Computed values

Crystal	Space group	System	Functional	Remark	Result	measured
GaN–a-Ti0.7Si0.3O1.22N0.52 interface	-	-	r²SCAN with hybrid band edges	a learned potential made the glass	hole injection barrier 0.165 eV	-
Sr2MgTeO6	No. 12	-	r2SCAN	-	frequency of the strongest IR mode 318 cm⁻¹; absolute infrared intensity of the most intense band 802 km/mol; summed IR intensity ΣI_IR 6303 km/mol; highest LO frequency of the IR-active modes 774 cm⁻¹	-
SiGe3O8	P-4	-	HSE06	-	lowest ω_opt(Γ) (< 0 if imaginary) 38.90 cm⁻¹	-
HfWAg	No. 129	-	LDA	-	density of states N(E) averaged over approximately EF ± 0.2 eV 0.482 states/eV per atom	-
SrThBr6	No. 148	+1% (0001) biaxial strain	PBEsol	-	lowest ω_opt(Γ) (< 0 if imaginary) 33.31 cm⁻¹; mean high-frequency relative permittivity 3.427; directionally averaged long-wavelength refractive index 1.851; optical birefringence (extraordinary minus ordinary) 0.010	-
Ca5Ga2N4	Cmce	-	r2SCAN	-	E_form -0.9 eV per atom	-
CsAg2VSe3S	Ama2	elements: metals	r2SCAN	-	ΔE for the lowest-energy site swap of two unlike atoms 1.39 eV	-
Li3SbSe4	No. 121	-	r²SCAN+rVV10	-	E_form -0.9 eV per atom	-
Ga5Al3As8	No. 160	-	r2SCAN	-	lowest ω_opt(Γ) (< 0 if imaginary) 33.69 cm⁻¹; average κL at 300 K 34.02 W m⁻¹ K⁻¹; 300 K lattice thermal conductivity (LTC) transverse to the c axis 39.27 W m⁻¹ K⁻¹; c-axis lattice thermal conductivity at 300 K 23.52 W m⁻¹ K⁻¹; mean κ_lat of the monoisotopic crystal at T = 300 K 34.55 W m⁻¹ K⁻¹	-
interface of AlP with Al0.6875Ga0.3125As0.5625P0.4375, (001) orientation, at the in-plane lattice constant of GaP	-	-	HSE06+SOC	-	conduction band lineup (Al0.6875Ga0.3125As0.5625P0.4375 measured from AlP) 0.239 eV; valence band lineup (AlP measured from Al0.6875Ga0.3125As0.5625P0.4375) -0.644 eV; calculated bandgap of AlP 2.204 eV; calculated bandgap of Al0.6875Ga0.3125As0.5625P0.4375 1.800 eV	-
Cu3NbTe2Se2	No. 35	-	r²SCAN and r²SCAN+rVV10	-	n (E ∥ a) 2.968; refractive index nb (E ∥ b) 2.836; nc 2.849	-
ZrO(SeO4)	No. 15	-	r2SCAN	-	electron effective mass at 6° from the normal to the bc plane 0.47 m_0; effective mass of electrons along the crystallographic b axis 1.1 m_0; electron effective mass at 6° from the c axis 2.6 m_0	-
B1 lutetium monosulfide	-	-	r2SCAN	-	atomic volume 19 A^3/atom	volume = 19.12 Å³/atom (diffraction)
LaCu3Zn	No. 107	-	r2SCAN	-	crystal density 7.44 g/cm^3	-
D022 zirconium trialuminide	-	-	SevenNet-0 (machine-learned potential)	-	c44 38.96 GPa; Poisson's ratio νH in the Hill approximation 0.348; vL (polycrystal) 6.308 km s⁻¹; transverse wave speed cT in a polycrystalline solid 3.042 km s⁻¹; θD from the mean sound velocity 390.8 K	-
GeS2	P42/nmc	Yb on Ge's site	r²SCAN+rVV10 with HSE06 band edges	further charges may be stable	unpaired electron count at charge 0 2; unpaired electron count at charge -1 1; unpaired electron count at charge -2 0.00	-
BaGeO3	C2/c	-	r2SCAN	-	average QTAIM atomic volume of Ba 24.0 Å³; average QTAIM atomic volume of Ge 8.5 Å³; average QTAIM atomic volume of O 16.7 Å³	-
TiRhPd2	No. 123	-	r2SCAN	-	shear modulus of elasticity 98.8 GPa; Young modulus 257 GPa; Poisson coefficient 0.30; crystal density 10.4 g/cm^3; B 215 GPa; universal anisotropic index 0.41	-
LiZr2Ir2CuSn2	No. 160	temperature: 600, bands: hse06, carriers: holes, doping: 19	strained cells' stresses (r²SCAN+rVV10)	-	AMSET input longitudinal modulus 232 GPa	-
La8Al3Ge9	C2/m	-	r2SCAN	-	average QTAIM atomic volume of La 24.0 Å³; average QTAIM atomic volume of Al 19.3 Å³; average QTAIM atomic volume of Ge 27.3 Å³	-
monolayer Ca(OH)2 stacked on monolayer Cu2WS4	-	-	r²SCAN+rVV10	-	E_bind 10.7 meV Å⁻²; interlayer separation 2.25 Å; interface dipole -0.144 eV	-
InAl2As2Sb	No. 156	neutral Sb-site vacancy (V_Sb) (next to 4 In), 48-atom host supercell	LDA	doubtful	net magnetic moment of the simulation cell (spin only) 0.334 Bohr magnetons; maximum spin magnetic moment on a single atom 0.029 Bohr magnetons	-
CsLiCeCl6	No. 163	-	r²SCAN+rVV10	-	average QTAIM atomic volume of Cs 38.9 Å³; average QTAIM atomic volume of Li 3.7 Å³; average QTAIM atomic volume of Ce 17.6 Å³; average QTAIM atomic volume of Cl 34.5 Å³	-
ZnInAlO4(110) surface	No. 63	top layer ZnAl, then O	r2SCAN	-	specific surface energy 1.2 J m⁻²	-
Ba2CrUS6	No. 12	-	r2SCAN	-	unsigned on-site spin magnetic moment (Cr, w/ SOC) 2.67 Bohr magnetons; unsigned on-site spin magnetic moment (U, w/ SOC) 1.04 Bohr magnetons	-
La4Y2Ge3Se3	No. 12	-	PBEsol	-	density of states N(E) averaged over approximately EF ± 0.4 eV 0.403 states/eV per atom	-
TlPdF6	C2/c	-	r²SCAN+rVV10	-	E_form -1.7 eV per atom	-
Na2Ir(OH)6	No. 2	-	r²SCAN+rVV10	-	electron effective mass 44.00 m_0	-
Hf5Rh4Pd	No. 123	-	r2SCAN	-	reflectance at 450 nm 27 %; reflectance at 550 nm 43 %; reflectance at 633 nm 65 %; reflectance at 650 nm 66 %	-
Ta6O13(TeO3)2	No. 176	C-for-O substitution (C_O), 12i site, fractional coordinates 0.06, 0.63, 0.56, growth regime where this defect forms most readily	r²SCAN+rVV10 with HSE06 band edges	further charges may be stable	E_f(q = +1, EF = E_VBM) 4.39 eV; E_f(q = 0, EF = E_VBM) 6.39 eV; E_f(q = -1, EF = E_VBM) 8.38 eV	-
CaAl2GeO6	No. 15	-	r2SCAN	-	E(VB) − E(VB−1) 0.02 eV	-
CrAl3	No. 221	-	r2SCAN	-	absorptive part of the interband relative permittivity at 3 eV 15; absorptive part of the interband relative permittivity at 5 eV 15	-